According to PBEsol, BiSc3Te2 (Immm) has a formation energy of -1.03 eV/atom.

According to r2SCAN, Co2Mn4GeSi (No. 115) has a volume of 12.0 Å³/atom.

According to r2SCAN, CrP2O8 (No. 15) (T = 300 K) has a median free path (heat carriers) of 19 nm, a median speed (heat carriers) of 3.3 km/s and a median lifetime (heat carriers) of 5.0 ps.

At the HSE06 + spin-orbit coupling level, electron carriers in TaBi3O7 (No. 2) shows a Seebeck coefficient at 900 K (doping 1e+18 per cm³) of -758 μV/K, a Seebeck coefficient at 900 K (doping 1e+19 per cm³) of -559 μV/K, a Seebeck coefficient at 900 K (doping 1e+20 per cm³) of -360 μV/K and a Seebeck coefficient at 900 K (doping 1e+21 per cm³) of -156 μV/K.

According to r2SCAN+D3(BJ), an atomically thin sheet of RuLi2Br6 (No. 162) (1L) (remark: doubtful: the run may have ended in a false, metastable or unconverged electronic or spin state) has a theoretical band gap of 0.00 eV.

At the r2SCAN shifted to the HSE06 gap level, KYW2O8 (C2/c) shows a refractive index at 589 nm (at 63° from c) of 2.07, a refractive index at 589 nm (at 22° from a) of 2.11 and a refractive index at 589 nm (along b) of 2.11. As measured, it has a refractive index of 1.975 (at 1060 nm, least principal value, Sellmeier fit to minimum-deviation measurements).

According to r2SCAN+rVV10, In2AuLiTe4 (No. 121) has a volume of 32.4 Å³/atom.

According to r2SCAN, TaCu3Te2S2 (No. 35) has a vibrational free energy (50 K) of 30 meV/atom, a vibrational free energy (100 K) of 25 meV/atom, a vibrational free energy (200 K) of 4 meV/atom, a vibrational free energy (298 K) of -28 meV/atom, a vibrational free energy (600 K) of -169 meV/atom and a vibrational free energy (1000 K) of -416 meV/atom.

According to HISS, an atomically thin sheet of CdPb2O2I2 (No. 12) (2L) has a surface ionization energy of 6.46 eV.

At the r2SCAN level, IrNi14Mn (No. 38) shows a states at Fermi level with spin-orbit coupling of 1.07 per eV per atom and a cohesive energy with spin-orbit coupling of 4.62 eV/atom.

According to r2SCAN+U shifted to the HSE06 gap, RaV2F6 (P-31m) has a refractive index at 589 nm (across c) of 1.52 and a refractive index at 589 nm (along c) of 1.51.

At the HSE06 level, the (100) surface of BaFe2Se3 (Pm) (ending in Se over Ba, Se and 2 Fe, from the bulk band edges) shows a surface electron affinity of 3.32 eV.